Computed values

In2 Pt1 Se5 (#141)
functional: r²SCAN+rVV10
mean atomic volume: 25.4 Å³/atom

PbSi4C (Imm2), -3.6% uniaxial strain along [010]
functional: GGA-PBEsol
mean atomic volume: 18.7 Å³/atom

niobium monoboride (#141)
functional: r²SCAN
mean atomic volume: 11.4 Å³/atom
observed: NbB (Cmcm): volume 11.39 Å³/atom (diffraction)

Cu1 Lu2 S4 Tl1 (#63)
functional: r²SCAN
mean atomic volume: 21.9 Å³/atom

Mo1 Nb4 (#87)
functional: r²SCAN
mean atomic volume: 17.5 Å³/atom

zirconium trisulphide (#63), at 4.5 GPa
functional: rev-vdW-DF2
mean atomic volume: 19.4 Å³/atom

N3 Y1 Zr2 (#164)
functional: r²SCAN
mean atomic volume: 12.8 Å³/atom

Ag8 Al15 Cu8 S32 Tl1 (#81)
functional: r²SCANh
mean atomic volume: 19.9 Å³/atom

NaGdHgF6 (P3)
functional: r²SCAN
mean atomic volume: 12.7 Å³/atom

Cu1 Ga1 La1 Ni1 (#160)
functional: HSE06
mean atomic volume: 19.1 Å³/atom

Mo2Ga2C (P63/mmc), -0.8% uniaxial strain along [0001]
functional: GGA-PBEsol
mean atomic volume: 14.2 Å³/atom

Ir1 O6 Sc1 Sr3 (#167)
functional: r²SCAN
mean atomic volume: 13.7 Å³/atom

Ag4 Au3 Mn1 (#12)
functional: r²SCAN
mean atomic volume: 17.2 Å³/atom

Ca1 Fe2 O24 P6 Ti2 (#146)
functional: r²SCAN+U
mean atomic volume: 12.5 Å³/atom

RbGdO2 (R-3m)
functional: r²SCAN
mean atomic volume: 17.7 Å³/atom
observed: volume 17.79 Å³/atom (diffraction)

Rh5Ga2Ge (Pbam)
functional: r²SCAN
mean atomic volume: 13.8 Å³/atom

Ca2 Pt6 Si1 (#12)
functional: GGA-PBEsol
mean atomic volume: 17.3 Å³/atom

Ge1 Sb2 Zr6 (#174)
functional: PET-MAD-S 1.6 (machine-learned potential)
mean atomic volume: 22.1 Å³/atom

alpha-tellurium(IV) oxide (#92)
functional: optB86b-vdW
mean atomic volume: 14.7 Å³/atom
observed: volume 14.66 Å³/atom (diffraction)

CdAs2 (I4122)
functional: r²SCAN
mean atomic volume: 25.5 Å³/atom

Ge1 Si4 Sn3 (#160), -1% biaxial strain parallel to (0001)
functional: PET-OMAD-S (machine-learned potential)
mean atomic volume: 24.9 Å³/atom

K2NaAsBr2Cl4 (I4/mmm)
functional: HSE06
mean atomic volume: 29.7 Å³/atom

Mn2FeAl3 (P4/mmm), -2% biaxial strain in the (001) plane
functional: GGA-PBEsol
mean atomic volume: 12.0 Å³/atom

brianite (Na$_2$CaMg(PO$_4$)$_2$)
functional: r²SCAN
mean atomic volume: 11.3 Å³/atom
observed: volume 11.32 Å³/atom (diffraction)

Ir4HgIn3 (P4/mmm)
functional: GGA-PBEsol
mean atomic volume: 16.5 Å³/atom

Co1 Li3 Mn1 Ni1 O6 (#5)
functional: r²SCAN+U
mean atomic volume: 8.4 Å³/atom

C1 Pt1 V2 (#194)
functional: r²SCAN
mean atomic volume: 11.7 Å³/atom

Mo5CoPd3Pt (Pmm2)
functional: MACE-MPA-0 (machine-learned potential)
mean atomic volume: 14.9 Å³/atom

Ba1 La2 Se3 (#164)
functional: GGA-PBEsol
mean atomic volume: 29.4 Å³/atom

Cd5STe4 (R3m)
functional: Stillinger-Weber (force field)
mean atomic volume: 32.0 Å³/atom

Hf2 Sc1 Te4 (#12)
functional: r²SCAN+rVV10
mean atomic volume: 26.9 Å³/atom

Pt5 Si1 Y1 (#123)
functional: r²SCAN
mean atomic volume: 16.5 Å³/atom